Compound & Symmetry & System & Functional & Remark & Result & expt. \\
\hline
interface between AlSi and HfSiO4 & - & - & r²SCAN with HSE06 band edges & a learned potential made the glass; doubtful & hole barrier 4.87 eV & - \\
Sn2GeSSe5 & P3m1 & - & HSE06 & - & calculated smallest direct gap 1.001 eV & - \\
ZrTi2Pd & P4/mmm & - & PBEsol & - & elastic Debye temperature 366.2 K & - \\
SrCaCoN2 & C2/m & at a temperature of 300 K & r2SCAN & - & lattice thermal conductivity (a) 5.0 W/(m K); lattice thermal conductivity (b) 7.1 W/(m K); lattice thermal conductivity (c) 5.5 W/(m K) & - \\
LaAlSe2 & Pm & - & r2SCAN & - & rms displacement at 298 K (Se, a) 0.094 Å; rms displacement at 298 K (Se, b) 0.090 Å; rms displacement at 298 K (Se, c) 0.085 Å & - \\
Mg3FeRh4 & Pmmm & - & r2SCAN & - & largest spin moment within a sphere 3.43 μB & - \\
Sc3Ru2Pt & P4/mmm & - & r2SCAN & - & volume 16.7 Å³ per atom & - \\
monoclinic YbNbO4 & - & - & HSE06 & - & calculated band gap 4.53 eV & optical gap = 4.9 eV (from a fit with excitons, not a Tauc plot, at room temperature, by diffuse reflectance, on a powder) \\
SrAuAs(11-24) slab & P63/mmc & - & r2SCAN & - & surface energy 0.70 J/m² & - \\
YMn2Ge2 & I4/mmm & - & r2SCAN & - & field gradient Vzz (Y) -1.50 ×10²¹ V/m²; field gradient's asymmetry (Y) 0.00; field gradient Vzz (Mn) -0.18 ×10²¹ V/m²; field gradient's asymmetry (Mn) 0.67; quadrupole coupling size (Mn) 1.47 MHz; highest NQR line (Mn) 0.411 MHz & - \\
Co3Pt & Pmmm & - & r2SCAN & - & plasma frequency 6.35 eV; rms Fermi velocity 5.13 ×10⁵ m/s; resistivity times mean free path 7.92 ×10⁻¹⁶ Ω m²; lowest plasma frequency 5.82 eV; highest plasma frequency 6.90 eV; resistivity times mean free path along best axis 5.70 ×10⁻¹⁶ Ω m² & - \\
NaSi17 & Fd-3m & - & r2SCAN & - & interband ε2 (0.5 eV) 25; interband ε2 (0.75 eV) 9.5; interband ε2 (1 eV) 4.7; interband ε2 (1.25 eV) 2.7; interband ε2 (1.5 eV) 0.93; interband ε2 (2 eV) 0.84 & - \\
Li2MnF6 & P-3m1 & - & r²SCAN+U & - & mean Bader basin volume (Li) 2.9 Å³; mean Bader basin volume (Mn) 6.2 Å³; mean Bader basin volume (F) 13.1 Å³ & - \\
CsRb3Cd2Pb2 & Pm & - & HSE06 & - & calculated least direct gap 0.54 eV; calculated band gap with spin-orbit coupling 0.35 eV; calculated least direct gap with spin-orbit coupling 0.61 eV & - \\
BaFeCoP2 & I-4m2 & - & rMS-RPBEl & - & energy of formation -0.78 eV per atom & - \\
Ni3Rh3Cu & P63/m & - & r2SCAN & - & plasma frequency 3.97 eV; rms Fermi velocity 2.57 ×10⁵ m/s; resistivity times mean free path 11.9 ×10⁻¹⁶ Ω m²; lowest plasma frequency 3.69 eV; highest plasma frequency 4.47 eV; resistivity times mean free path along best axis 8.14 ×10⁻¹⁶ Ω m² & - \\
YRh2In2 & P21/m & - & r2SCAN & - & interband ε2 (0.5 eV) 67; interband ε2 (0.75 eV) 44; interband ε2 (1 eV) 26; interband ε2 (1.25 eV) 19; interband ε2 (1.5 eV) 22; interband ε2 (2 eV) 16 & - \\
Mo(110)/HfO2(210) (polar orthorhombic hafnia structure) interface & - & - & r²SCAN+rVV10 & - & spacing 1.50 Å & - \\
interface between largely disordered AlPd and ZrO2, with 2 O/nm² at the interface & - & - & r2SCAN & a learned potential made the glass & work function of the parted electrode 4.814 eV; unrelaxed work of separation 3.406 J/m² & - \\
ZrSi2O6 & C2/c & compare: mixture & RPBE & - & band gap in RPBE 4.92 eV & - \\
Rb2SrPbCl6 & P21/c & - & r²SCAN+rVV10 & - & nearest neighbours (Sr–Cl) 2.85 Å; nearest neighbours (Pb–Cl) 2.86 Å; nearest neighbours (Rb–Cl) 3.24 Å & - \\
CaCdAsH & P63mc & [11-20] axis strained uniaxially by +1.5% & HSE06 & - & calculated band gap 1.78 eV & - \\
Ta2Cr3Co & R-3m & - & r2SCAN & - & colour CIELAB (L*) 83; colour CIELAB (a*) 0.00; colour CIELAB (b*) 2; colour CIELAB (C*) 2 & - \\
BiTeCl(10-12) slab & P63mc & - & r²SCAN+rVV10 & perhaps lowered by a distortion & surface energy 0.46 J/m² & - \\
InB4N2As3 & R3m & - & revTPSS & - & density of states within about 0.2 eV of the Fermi level 0.111 states/eV per atom & - \\
orthorhombic MgSnN2 & - & N on the Sn site (N_Sn) & r²SCAN with HSE06 band edges & - & unpaired electrons (charge +1) 0.00; unpaired electrons (charge 0) 1 & - \\
Sc3Ni20B6 & Fm-3m & pair of Ni_Sc and Sc_Ni antisite defects, charge: 0 & r2SCAN & - & energy to exchange two nearby atoms 1.70 eV & - \\
Fr2SbBr6 & Fm-3m & - & r²SCAN+rVV10 & - & volume 35.8 Å³ per atom & - \\
ZnMnSnF6 & P-31c & - & r²SCAN with spin–orbit coupling & - & spin magnetisation 0.45 T & - \\
SrSO3 & P21/m & at a temperature of 600 K & r2SCAN & - & cubic forces at classical thermal displacements percent of harmonic 20 & - \\
NaV4O9 & Pc & - & r²SCAN+U & - & bulk modulus 53 GPa & - \\
Bi2Te3 & Fmm2 & - & r²SCAN+rVV10 & elastically unstable & elastic constant (C44) -7.3 GPa; elastic constant (C55) 18.4 GPa; elastic constant (C66) 23.4 GPa & - \\